Compound & Space group & System & experimental value & Method & Remark & Result \\
\hline
Bi$_{2}$S$_{3}$O$_{12}$ & #15 & - & - & r2SCAN+rVV10 & - & calculated band gap E$_{g}$ 5.01 eV \\
epsilon-Ni$_{3}$N & - & (10-10) in-plane biaxial strain of +1.2% & - & PBEsol & - & frequency of the lowest Γ-point optical mode (negative values denote imaginary frequencies) 144.6 1/cm \\
Al$_{3}$NiCo$_{4}$ & #160 & (11-20) surface, 3.9 Å slab & - & r2SCAN & doubtful & work function φ 4.21 eV \\
AlGa$_{7}$P$_{8}$ & #216 & - & - & a fit to the RPA's screening (on r2SCAN's bands) & - & range-separation parameter μ 1.24 Å⁻¹ \\
AlB2-type TiB2 & P6/mmm & - & shear modulus 230 GPa (300 K), Young's modulus 570 GPa (ceramic, 298 K), Poisson's ratio 0.11 (AlB2 type), C11 690 GPa (single crystal), C12 49 GPa (by resonant ultrasound spectroscopy, on a single crystal), C13 93 GPa (single crystal, dynamic resonance) & LDA & - & G$_{iso}$ 280 GPa; isotropic Young's modulus 630 GPa; polycrystalline Poisson's ratio ν 0.125; single-crystal elastic constant C11 703 GPa; single-crystal elastic constant C12 77.6 GPa; single-crystal elastic constant C13 121 GPa \\
ScPbLiO$_{4}$ & #74 & - & - & r2SCAN & - & cell volume per atom 13.1 Å^3/atom \\
CsRbGeBr3Cl & I4mm & - & - & HSE06 & - & cell volume per atom 37.9 Å^3/atom \\
Ca$_{4}$SiN$_{4}$ & #2 & - & - & r2SCAN & - & average Bader volume per Ca atom 12.9 Å3; average Bader volume per Si atom 3.7 Å3; average Bader volume per N atom 18.8 Å3 \\
Rh$_{5}$MgY$_{2}$B$_{2}$ & #127 & - & - & r2SCAN & - & unscreened plasma energy of the conduction electrons 3.88 eV; smallest principal Drude plasma energy ħω_p 3.44 eV; lowest plasmon excitation energy 12.99 eV; α$_{s}$ (opaque sample) 45 %; luminous transmittance T$_{lum}$ for a 10 nm thin film 27 %; spectral width of the hyperbolic regime 0.00 eV \\
Zn$_{2}$Sr$_{3}$P$_{4}$ & #12 & - & - & HSE06+SOC & - & σ$_{3}$/τ (undoped, 300 K) 0.0016 ×10¹⁸ per Ω m s; σ$_{3}$/τ (undoped, 600 K) 0.042 ×10¹⁸ per Ω m s; σ$_{3}$/τ (undoped, 900 K) 0.12 ×10¹⁸ per Ω m s \\
InTe & #166 & Sb$_{Te}$ & - & HSE06 & - & (1−/0) thermodynamic transition level above the valence band edge 0.03 eV; (1−/0) thermodynamic transition level below the conduction band edge 0.93 eV \\
Al$_{4}$AuPdY$_{2}$ & #38 & - & - & SCAN+rVV10 & - & near-Fermi-level density of states (DOS, window half-width ≈ 0.2 eV) 0.242 states/eV per atom \\
SnNi$_{2}$BaSb & #129 & (100) surface, 9.0 Å slab & - & r2SCAN & doubtful & near-Fermi-level density of states (DOS, window half-width ≈ 0.2 eV) 0.821 states/eV per atom \\
AlIn$_{4}$N$_{3}$Sb$_{2}$ & #8 & - & - & HSE06 & - & near-Fermi-level density of states (DOS, window half-width ≈ 0.4 eV) 0.170 states/eV per atom \\
TeO$_{3}$ & #167 & (0001) in-plane biaxial strain of -1% & - & PBEsol & - & frequency of the lowest Γ-point optical mode (negative values denote imaginary frequencies) 196.6 1/cm; lattice thermal conductivity at room temperature, averaged over x, y and z 51.18 W m⁻¹ K⁻¹; 300 K lattice thermal conductivity (LTC) transverse to the c axis 43.37 W m⁻¹ K⁻¹; lattice thermal conductivity κ$_{L}$ along c at room temperature 66.80 W m⁻¹ K⁻¹; Tr(κ$_{L}$)/3 at room temperature with zero isotopic mass variance 52.99 W m⁻¹ K⁻¹ \\
BiAgO$_{2}$ & #166 & - & - & optB86b-vdW & - & net spin moment 0.00 Bohr magnetons per atom \\
Sr3Lu2Fe2Nb2As2N6S & I4mm & - & - & r2SCAN & - & elastic shear modulus 56 GPa; elastic modulus 142 GPa \\
α-Al(111) with a trigonal PtSe$_{2}$(0001) overlayer & - & - & - & r2SCAN+rVV10 & - & ideal work of separation (W$_{sep}$) 0.697 J/m^2; shortest distance across the interface 2.63 Å; contact potential difference 0.835 eV \\
Sn$_{3}$Ba & #194 & (10-11) surface & - & r2SCAN+rVV10 & - & work function φ 3.77 eV \\
BiCuSr & #187 & - & - & r2SCAN+rVV10 & - & formation energy from the elements -0.60 eV/atom \\
W(110) deposited on rhombohedral trifluoride-type AlF$_{3}$(11−20) & - & - & - & r2SCAN+rVV10 with HSE06 band edges & - & Schottky barrier height for electrons 3.05 eV \\
Na2 S4 Sb1 Sc1 & Imma, no. 74 & - & - & r2SCAN & - & cell volume per atom 21.3 Å^3/atom \\
La2SnO5 & Pbam & electrons & - & HSE06+SOC & - & absolute Seebeck coefficient S(T = 900 K) at doping level N = 1e+18 cm⁻³ -543 μV K⁻¹; absolute Seebeck coefficient S(T = 900 K) at doping level N = 1e+19 cm⁻³ -348 μV K⁻¹; absolute Seebeck coefficient S(T = 900 K) at doping level N = 1e+20 cm⁻³ -177 μV K⁻¹ \\
SmNaS$_{2}$ & #166 & - & - & r2SCAN & - & optical dielectric constant 4.90; ionic permittivity 8.76; optical refractive index 2.21; linear birefringence 0.282; below-bandgap Fresnel reflectance 0.143; electronic contribution to the polarizability 12.8 Å³ per formula unit \\
CdAg$_{4}$Si$_{2}$S$_{7}$ & #9 & S$_{Cd}$ & - & r2SCAN with HSE06 band edges & - & no. of unpaired electrons for defect charge 0 0.00; no. of unpaired electrons for defect charge -1 1; no. of unpaired electrons for defect charge -2 0.00 \\
Al$_{3}$Mn$_{4}$V$_{2}$C$_{3}$ & #15 & - & - & r2SCAN & - & cell volume per atom 11.6 Å^3/atom \\
NbLaCa$_{2}$O$_{6}$ & #146 & V$_{O}$, 9b position, fractional coordinates 0.07, 0.67, 0.28, optimal growth conditions for forming the defect & - & r2SCAN with HSE06 band edges & further charges may be stable & defect formation energy at the valence band maximum (q = +2) -5.63 eV; defect formation energy at the valence band maximum (q = +1) -2.13 eV; defect formation energy at the valence band maximum (q = 0) 2.07 eV \\
AlCoIr$_{2}$ & #156 & (11-20) surface, 6.8 Å slab & - & PBEsol & - & average nearest-neighbor distance 2.453 Å; z$_{max}$ − z$_{min}$ of the slab's atomic positions 5.645 Å; shortest interatomic contact 2.365 Å \\
NbNiBiO$_{5}$ & #2 & - & - & r2SCAN+U & - & magnitude of m$_{s}$(Ni) with SOC 1.70 Bohr magnetons \\
LuCuCoAsP & C2221 & - & - & PBEsol & - & near-Fermi-level density of states (DOS, window half-width ≈ 0.4 eV) 0.374 states/eV per atom; ΔH$_{mix}$ relative to LuCuCoP$_{2}$ (I-4m2) and LuCuCoAs$_{2}$ (I-4m2) 7.663 meV atom⁻¹ \\
Al$_{3}$ZnTi$_{3}$Si$_{2}$ & #189 & in the Sc$_{3}$ZnAl$_{3}$Si$_{2}$ lattice & - & HSE06 & - & net spin moment 0.33 Bohr magnetons per atom \\
ZrMnSrN$_{3}$ & #11 & - & - & r2SCAN & - & C$_{11}$ 173 GPa; C$_{12}$ 46.3 GPa; C$_{13}$ 62.3 GPa; C$_{22}$ 260 GPa; C$_{23}$ 13.2 GPa; C$_{33}$ 120 GPa \\